Calculated properties

According to DFT (r2SCAN), Sc₃NiPd₂Ga₃ (P-62m) has a shear modulus of 36 GPa and a Young's modulus of 99 GPa.
According to DFT (PBEsol), CaPd₅ (P6/mmm) has a calculated band gap of 0.00 eV.
At the DFT (r2SCAN) level, Ag3VTe4 (P-43m) shows a calculated band gap of 0.63 eV.
According to HSE06@PBE, Cs₄CdAsP (R3m) has a calculated band gap of 1.22 eV.
According to hybrid DFT (HSE06), alpha-lead tin fluoride has a calculated least direct gap of 4.46 eV. As measured, PbSnF4 (fluorite, Fm-3m) has a band gap of 3.5 eV (quenched to room temperature).
According to BLYP, sodium hexafluoroantimonate (NaSbF₆) (Fm-3m) (remark: doubtful) has a hole mass (harmonic mean over directions) of 4.743 m_e.
According to DFT (r2SCAN), RbOsO₃ (P-6m2) has a volume of 16.7 Å³/atom.
At the a calculation of effective masses (r²SCAN on HSE06's structure, without spin-orbit coupling) level, gallium selenide (GaSe) (Pnnm) shows a hole mass in the lightest direction of 0.43 mₑ, a hole mass in the heaviest direction of 1.38 mₑ, a holes' distance to the next band at their edge of 0.52 eV, an electrons' least distance to the next band, among the states near their edge of 0.62 eV, a holes' least distance to the next band, among the states near their edge of 0.12 eV and a mean mass of the heavier carrier in r2SCAN of 0.59 mₑ. Measurements on GaSe (phase not stated) find a hole mass of 0.5 m_e (density-of-states, approximate value, p-type, Hall constant).
At the r²SCAN+rVV10 level, SnCl3 (P31c) shows a density of 3.25 g/cm³, an energy above competing phases of -2 meV/atom and a cohesive energy of 3.05 eV/atom.
According to r²SCAN+D3(BJ), zinc-blende AlAs (F-43m) (-0.75% biaxial strain in the (110) plane) has a lowest optical phonon at the zone centre (negative if imaginary) of 367.7 cm⁻¹.
According to r²SCAN+rVV10, Ta₃NbSiTe₄ (Pbam) has a magnetic moment of 0.00 μB/atom.
According to DFT (r2SCAN), Ta2RuB2 (P4/mbm) has a volume of 11.8 Å³/atom.
At the DFT (r2SCAN) level, hexagonal magnesium diboride (at 5 GPa) shows a lowest optical phonon at the zone centre (negative if imaginary) of 360.2 cm⁻¹, a resistivity from phonons at 300 K (in the basal plane) of 5.783 μΩ cm, a resistivity from phonons at 300 K (along c) of 5.521 μΩ cm, an electron-phonon coupling constant λ of 0.633 and an electrons' mean free path at 300 K of 20.55 nm. As measured, MgB2 (P6/mmm) at ambient pressure has a resistivity of 9.6 μΩ cm (polycrystal, 300 K) and an electron–phonon coupling constant of 0.89 (polycrystal, 87.7% dense, by McMillan's formula, McMillan formula with Tc = 39 K).
At the DFT (r2SCAN) level, ThUTe₂ (P4/mmm) shows a magnetic moment of 0.00 μB/atom.
According to AM05, Ta₂RuPt (I4/mmm) has a formation energy of -0.47 eV/atom.
According to r²SCAN+rVV10 with independent particles and HSE06's gap, at 589 nm, TcOF₅ (Pna2₁) has a birefringence at 589 nm, if that lies below the direct gap of 0.098 and a refractive index at 589 nm, if that lies below the direct gap of 2.05.
At the DFT (PBEsol) level, Na₂PtH₄ (I4/mmm) (-1% isotropic strain within the (001) plane) shows a bulk modulus of 27 GPa.
According to DFT (r2SCAN), Sr₂EuSnS₄ (Cmmm) has a density of 4.47 g/cm³, an energy above competing phases of 55 meV/atom and a cohesive energy of 4.52 eV/atom.
According to AM05, ilmenite-type lithium niobate has a volume of 11.2 Å³/atom. As measured, it has a volume of 11.26 Å³/atom (diffraction).
According to MACE-MPA-0 (machine-learned potential), MoV₂ (Fd-3m) has a formation energy of 0.01 eV/atom.
At the DFT (PBEsol) level, Zn₂STe (P-4m2) (+3.6% isotropic strain within the (001) plane) shows a volume of 23.9 Å³/atom.
At the DFT (PBE) level, the (110) facet of rutile magnesium fluoride (P4₂/mnm) (9.8 Å thick film) shows a surface electron affinity of 2.80 eV.
According to hybrid DFT (HSE06), AgPbSeF (P4/nmm) has a calculated least direct gap of 2.43 eV.
According to DFT (r2SCAN), lithium iron arsenide (LiFeAs) (P-62m) has a largest atomic moment of 2.93 μB, a magnetisation of 0.00 T, a size of the spin polarisation at Fermi level of 0.0 % and a lead of parallel spins over the best other order of -223.5 meV per magnetic atom.
According to DFT (PBEsol), delta-titanium nitride (+1% axial strain in the [111] direction) has a lattice constant a of 4.211 Å, a density of 5.505 g/cm³, a mean distance to the nearest neighbour of 2.105 Å, a shortest distance from Ti to its first shell of neighbours of 2.105 Å, a longest distance from Ti to its first shell of neighbours of 2.105 Å and a mean transverse strain of -0.255 %. In the lab, unstrained TiN (Fm-3m) shows a = 4.235 Å (diffraction). In the lab, unstrained TiN (NaCl type, Fm-3m) shows a density of 5.44 g/cm³.
According to DFT (r2SCAN), CsAg(OH)₂ (C2) has a density of 4.43 g/cm³, an energy above competing phases of 44 meV/atom and a cohesive energy of 3.31 eV/atom.
At the PBEsol, quasi-harmonic to first order level, LaY3 (Pm-3m) shows a mean linear thermal expansion at 300 K by PBEsol of 9.4 10⁻⁶/K, a mean linear thermal expansion from 300 to 1000 K by PBEsol of 10.3 10⁻⁶/K, a mean Grüneisen parameter at 300 K by PBEsol of 0.80 and a thermal pressure coefficient at 300 K by PBEsol of 1.06 MPa/K.
According to DFT (r2SCAN), ScAlCO (P-3m1) has a calculated band gap of 0.40 eV.
At the r²SCAN+rVV10, averaged at 300 K level, Ba2Ge (Pnma) shows a mean hole mass of 0.461 mₑ.
According to DFT-LDA, MoTiC₂ (P-3m1) has a volume of 10.3 Å³/atom.
At the DFT (PBEsol) level, In₄AsSb₃ (Amm2) shows a volume of 33.0 Å³/atom.
At the DFT (r2SCAN) level, MgIn (P4/mmm) shows a density of 5.09 g/cm³, an energy above competing phases of -10 meV/atom, a cohesive energy of 2.19 eV/atom and a states at Fermi level of 0.36 per eV per atom.